With r²SCAN, we obtain for HfTi3C4 in C2/m a theoretical density of 7.14 g/cm^3, a decomposition energy ΔEd (compound minus competing phases) of 40 meV atom⁻¹, a cohesive energy of the solid of 7.33 eV per atom and a DOS at the Fermi level of 0.13 per eV per atom.
Calculations on MgRh2Bi4 in R-3m with r2SCAN+rVV10 (remark: metallic, and in good metals electrons carry most of the heat) yield a bulk-to-shear modulus ratio of 3.47, a vl of 3.25 km/s, a vt of 1.48 km/s, a mean sound velocity vm of 1.67 km/s, a Debye temperature (ΘD) of 172 K and a theoretical minimum κL of 0.42 W/m·K.
With r²SCAN, we obtain for interfacial tin impurity on silicon lattice sites, NiSi(101) on Si(111) (1.95×10¹⁴ per cm²) (remark: an idealized interface; this method failed its lab check) an electron injection barrier at the contact of 0.34 eV and a barrier height for hole injection from the contact of 0.44 eV.
Calculations on RhAu3Zn4 in P4/mmm with r²SCAN yield a L* (CIELAB colour) of 87, a CIELAB red-green coordinate a* of 0.00, a CIELAB b* of 11 and a C* value in CIELAB color space of 11.
With TPSS, we obtain for TiVGe in P-62m (remark: doubtful: it includes the strain energy of another functional's geometry) a formation enthalpy of -0.5 eV per atom.
Calculations on Sc6CoAs2 in P-62m with r²SCAN yield a magnetization of 0.24 T and a DOS spin polarization at EF of 49 %.
With r²SCAN, we obtain for Sr2LaFe2RuO9 in P-3m1 a theoretical density of 6.254 g/cm^3, a mean nearest-neighbour distance of 2.106 Å, an a of 5.514 Å, a c-axis length of 6.765 Å, a Fe–neighbour distance averaged over the 6 closest atoms of 1.947 Å and a Ru–neighbour distance averaged over the 6 closest atoms of 1.958 Å.
Calculations on electron carriers in pyrochlore Ca2Nb2O7 with r2SCAN + spin-orbit coupling yield a maximum S²σ/τ at 300 K for abs(S) ≥ 100 μV/K of 6.2 ×10¹⁰ W/(m K² s).
With r²SCAN, we obtain for Ba2TaMoN5 in Cmc21 (at 300 K) an ω at 50% κph accumulation of 53 cm-1 and an ω at 90% κph accumulation of 175 cm-1.
With PBEsol, we obtain for HfZrTiNi4As3P in Pm a theoretical band gap of 0.0 eV.
Calculations on Cmcm Ta3N5(023) on Cmcm MgTi2O5(023) with r2SCAN+rVV10 yield a W_sep of 2.18 J m⁻², a minimum interfacial distance of 1.96 Å and a dipole potential step across the interface of 0.809 eV.
Calculations on antifluorite Be2B in Fm-3m with r²SCAN yield a cell volume per atom of 8 Å³ per atom. In experiments on it, the volume is 8.49 Å³/atom (diffraction).